compound & space group & system & experiment & functional & remark & result \\
\hline
ferroelectric sodium nitrite & - & at 5 GPa & NaNO2 (Imm2) at ambient pressure: optical gap = 3.14 eV (293.15 K, optical absorption edge) & PBEsol+D3 & - & computed smallest direct gap 2.263 eV \\
BeZn3Se3Te & R3m & - & - & GW (G0W0 from r2SCAN) & - & computed smallest direct gap 2.097 eV \\
Zn2HgSe2Te & Cm, monoclinic & - & - & optPBE-vdW & doubtful: the gap is so narrow that the bands may be crossed or inverted & computed smallest direct gap 0.102 eV \\
GaAl2P3 & P63mc & - & - & r2SCAN & - & computed smallest direct gap 2.348 eV \\
GeSiO4 & P-421m, tetragonal & -0.8% biaxial strain in the (001) plane & - & r2SCAN & - & computed smallest direct gap 3.992 eV \\
WMoS4 & Amm2 & - & WMoS4 (alloy, P63/mmc): smallest direct gap = 1.92 eV (80 K, reflectance) & GFN1-xTB (tight binding) & doubtful: it relaxed to a cell whose proportions differ from the given one's by over 8% & computed smallest direct gap 1.736 eV \\
PSe2 & C2, monoclinic & - & - & HSE06+D3 & - & computed smallest direct gap 2.388 eV \\
InAl2P2Sb & I-4m2, tetragonal & - & - & PBEsol & - & computed smallest direct gap 0.887 eV \\
Pb6Se5Te & C2/m, monoclinic & - & - & HISS+SOC & - & computed smallest direct gap 0.317 eV \\
ZrPtS3Se & Pm, monoclinic & - & - & GW (G0W0 from HSE06) & - & computed smallest direct gap 1.966 eV; median energy of the optical transitions 4.760 eV \\
GeSi5N8 & F-43m, cubic & -1.6% uniaxial strain along [111] & - & PBEsol & - & computed smallest direct gap 3.169 eV \\
Mg3S2Te & Immm, orthorhombic & - & - & LDA & - & computed smallest direct gap 0.853 eV \\
indium monosulfide (InS) & Pnnm, orthorhombic & +0.8% biaxial strain in the (001) plane & unstrained InS (Pnnm): smallest direct gap = 2.44 eV (single crystal, 300 K, optical measurements) & LDA & doubtful: the result may owe much to the strain of another method's geometry & computed smallest direct gap 1.620 eV \\
(1 0 1) ScAlN2 surface & P4/nmm, tetragonal & 11.5 Å film & - & HSEsol & - & computed smallest direct gap 0.945 eV \\
Cs2Li4Br5Cl & I-42m, tetragonal & - & - & PBEsol & - & computed smallest direct gap 4.624 eV \\
Lu2ZnPtO6 & C2/m, monoclinic & - & - & HSE06 & - & computed smallest direct gap 3.592 eV; hole mass (harmonic mean over directions) 1.606 m_e \\